CsNO3 (caesium nitrate) (R3m, No. 160) was studied in r2SCAN, where its electronic permittivity by r2SCAN equals 2.38.
A W atom occupying a Bi lattice site in YBiO4 (P2/c, No. 13) was studied in HSE06 (remark: further charges may be stable), where its transition level above valence band (+1/0) equals 2.15 eV and its transition level below conduction band (+1/0) equals 0.01 eV.
K3VBr6 (R-3c, No. 167) was studied in r2SCAN+U+rVV10, where its Neel temperature equals 1.5 K, its mean field temperature equals 1.8 K, its Curie Weiss temperature equals 0.54 K and its magnon bandwidth equals 0.78 meV.
Within r2SCAN+rVV10+SOC, a neutral O monovacancy (10-fold site) in Ba3SiO5 (tribarium silicate) (P-43m, No. 215) (36 atoms per supercell) is found to have a theoretical widest gap near the Fermi level of 3.183 eV and a theoretical gap between filled and empty levels of 0.000 eV.
Experimentally, unstrained SiC (3-layer polytype, F-43m) has a highest zone-centre phonon of 795 cm⁻¹ (Raman). Within r2SCAN+D3(BJ), SiC (carborundum) (Cmmm, No. 65) (-0.8% equibiaxial strain in (001)) (remark: without LO-TO splitting) is found to have a top optical phonon of 1456 cm⁻¹.
K2MgSnTe4 (I-42m, No. 121) (evaluated at temperature T = 300 K) was studied in r2SCAN+rVV10, where its lattice thermal conductivity within one 100 nm grain (a) equals 0.65 W/(m K), its lattice thermal conductivity within one 100 nm grain (b) equals 0.65 W/(m K) and its lattice thermal conductivity within one 100 nm grain (c) equals 1.5 W/(m K).
Within r2SCAN+U, Na2BaCoV2O8 (P-3) is found to have a field gradient Vzz (Na) of 0.33 ×10²¹ V/m², a field gradient's asymmetry (Na) of 0.22, a quadrupole coupling size (Na) of 0.827 MHz, a highest NQR line (Na) of 0.417 MHz, a field gradient Vzz (Ba) of -15.4 ×10²¹ V/m² and a field gradient's asymmetry (Ba) of 0.00.
Within r2SCAN, Ni3PdAl4 (P4/mmm) is found to have a states at the Fermi level per eV per atom of its element (Ni 3d) of 0.46, a states at the Fermi level per eV per atom of its element (Pd 4d) of 0.19 and a states at the Fermi level per eV per atom of its element (Al 3p) of 0.25.
Within r2SCAN+rVV10, cubic ZrMo2(100)/trigonal CaI2(0001) is found to have a shortest distance across of 2.88 Å and an interface dipole of 0.69 eV.
Within r2SCAN, LiHfAl6 (P4/mmm, No. 123) is found to have a mean Bader basin volume (Li) of 3.3 Å³, a mean Bader basin volume (Hf) of 17.1 Å³ and a mean Bader basin volume (Al) of 18.4 Å³.
Within r2SCAN, Ga2MoO6 (P42/mnm, No. 136) is found to have a mean phonon frequency (Ga) of 213 cm-1, a mean phonon frequency (Mo) of 254 cm-1 and a mean phonon frequency (O) of 458 cm-1.
HfMoSi (Pnma, No. 62) was studied in r2SCAN, where its elastic constant (C11) equals 335 GPa, its elastic constant (C12) equals 166 GPa, its elastic constant (C13) equals 101 GPa, its elastic constant (C22) equals 273 GPa, its elastic constant (C23) equals 126 GPa and its elastic constant (C33) equals 383 GPa.
Within r2SCAN+rVV10, RbKPtS2 (Imm2, No. 44) is found to have a cohesive energy with spin-orbit coupling of 3.78 eV/atom.
Within r2SCAN-L, a neutral Ru monovacancy (8-fold site) in TiTaRu2 (Cmmm, No. 65) (24-atom simulation cell, with respect to the elemental phases) (remark: doubtful: it includes the strain energy of another functional's geometry) is found to have a defect formation energy of 1.6 eV.
Within r2SCAN, Mg3Pd4Al (I4/mmm, No. 139) is found to have a lattice constant a of 4.406 Å, a lattice constant c of 12.57 Å, a density of 7.150 g/cm³ and a mean distance to the nearest neighbour of 2.686 Å.
Within r2SCAN, the random-alloy phase of Ga0.208In1.792O3 (R-3c, No. 167) is found to have a volume of 12 Å³ per atom.
Na2Co3O6 (C2/m, No. 12) was studied in r2SCAN+U, where its energy of formation equals -1.4 eV per atom.
Within r2SCAN, Mg4Al3 (P6/mmm) is found to have a resistivity times mean free path along worst axis of 9.94 ×10⁻¹⁶ Ω m².
Within r2SCAN, FeNi5Cu2 (I4/mmm, No. 139) is found to have a permittivity at 633 nm (ε1) of -16 and a permittivity at 633 nm (ε2) of 26.
A complex of a N atom occupying a P lattice site and a H interstitial defect in GaP (gallium monophosphide) was studied in HSE06, where its net spin moment (charge +1) equals 0 μB, its net spin moment (charge 0) equals 1 μB and its net spin moment (charge -1) equals 0 μB.
MoFe2B (Cmcm, No. 63) was studied in r2SCAN, where its largest spin moment within a sphere equals 2.17 μB and its best other order less best altermagnet equals -32 meV per magnetic atom.
Within LDA, InAl3P4 (P3m1, No. 156) (remark: without LO-TO splitting) is found to have a top optical phonon of 460 cm⁻¹.
CuWNO6 (P-1, No. 2) was studied in r2SCAN+rVV10, where its density equals 5.85 g/cm³, its energy above competing phases equals 52 meV/atom and its cohesive energy equals 5.09 eV/atom.
Within PBEsol, RuAl3 (P42/mnm, No. 136) is found to have a volume of 17 Å³ per atom.
Within r2SCAN with HSE06 band edges, interstitial Te in Na2Te2O5 (C2/c) (in the growth that favours it most) (remark: further charges may be stable) is found to have a formation energy with Fermi level in mid gap of 3.21 eV.
C4H16Cl2CuN4O8 (P-1, No. 2) was studied in r2SCAN+rVV10, where its magnetisation equals 0.038 T.
C7H5BrClNO2 (P1, No. 1) was studied in r2SCAN+rVV10, where its energy of formation equals -0.2 eV per atom.
Te-Ag-P-Se glass (13 at.% Ag, 9 at.% P and 5 at.% Se, balance Te) was studied in r2SCAN with HSE06's shift (remark: a learned potential made the glass), where its refractive index at 1550 nm equals 4.978.
Ba3CaO4 (Amm2, No. 38) was studied in r2SCAN, where its density equals 5.34 g/cm³.
A Ge atom occupying a Sb lattice site in half-Heusler niobium iron antimonide (optimal growth conditions for forming the defect) was studied in r2SCAN with HSE06 band edges, where its formation energy with Fermi level in mid gap equals 0.61 eV.
HfNiPtCu (I-4m2, No. 119) was studied in r2SCAN, where its shear modulus equals 73.5 GPa, its Young's modulus equals 196 GPa, its Poisson ratio equals 0.33, its density equals 14.4 g/cm³, its hydrostatic bulk modulus equals 198 GPa and its universal anisotropy index equals 1.0.
Within HSE06, Ga7AlP8 (F-43m, No. 216) is found to have an energy of formation of -0.5 eV per atom.